{"compound": "Hf5MoCu2", "space_group": "I4/mmm", "method": "GGA-PBEsol", "volume [Å³ per atom]": 17.9}
{"compound": "beta-Si3N4", "space_group": "P63/m", "system": "(H_i + O_N) complex", "method": "HSE", "pair binding energy (O_N^{+} + H_i^{+} -> (O_N-H_i)^{2+}, energy cost of separating the pair) [eV]": -0.86}
{"compound": "SnIBr", "space_group": "P3m1", "method": "r2SCAN+rVV10", "principal component of the electric field gradient at the bromine site [×10²¹ V/m²]": -2.54, "η_Q(Br)": 0.00, "magnitude of the Br quadrupole coupling constant [MHz]": 18.9, "max. NQR freq. (Br) [MHz]": 9.47}
{"compound": "Ni2CuSe6", "space_group": "C2/m", "system": "under uniaxial strain of +1% in the [010] direction", "method": "PBEsol+DMFT", "largest persistent d-electron local moment in the paramagnet [μB]": 0.053, "largest instantaneous d-electron local moment [μB]": 1.076, "quasiparticle mass enhancement": 1.077}
{"compound": "3C-SiC", "space_group": "F-43m", "method": "r2SCAN-L", "volume [Å³ per atom]": 10.3, "observed": "volume 10.35 Å³/atom (diffraction)"}
{"compound": "Zr5Ru3", "space_group": "P4/mmm", "system": "-0.75% uniaxial strain along [110]", "method": "HSE", "lowest zone-center optical phonon frequency (negative if imaginary) [1/cm]": 64.84}
{"compound": "Mg2RhAg2", "space_group": "Cmmm", "method": "r²SCAN", "Rh 4d PDOS per atom integrated over occupied states": 8.9, "occupied Rh 4d band center relative to the Fermi level [eV]": -2.08, "Ag 4d PDOS per atom integrated over occupied states": 9.9, "occupied Ag 4d band center relative to the Fermi level [eV]": -4.99}
{"compound": "AgZrCl6", "space_group": "C2/m", "method": "r2SCAN+rVV10", "formation energy relative to the convex hull [meV/atom]": 28, "cohesion energy [eV/atom]": 3.67, "calculated density [g/cc]": 3.36}
{"compound": "C11H20As2O3", "space_group": "P1", "method": "DD-r2SCANH", "calculated bandgap energy [eV]": 6.01}
{"compound": "I4/mcm Ta2B(101) on Pnma YScO3(001)", "method": "r2SCAN+rVV10", "closest atomic contact across the interface [Å]": 1.97, "interfacial dipole energy [eV]": 0.905}
{"compound": "KTm2Cu3Se5", "space_group": "Cmcm", "method": "HSE", "remark": "4f levels left out", "calculated smallest direct gap [eV]": 2.17}
{"compound": "InAlCl4", "space_group": "Pnma", "method": "r2SCAN+rVV10 and r2SCAN", "frequency of the most intense IR-active phonon [1/cm]": 475, "intensity of the strongest IR band [km/mol]": 404, "IR intensity summed over all modes [km/mol]": 1312, "maximum polar-mode LO frequency ω_LO [1/cm]": 525}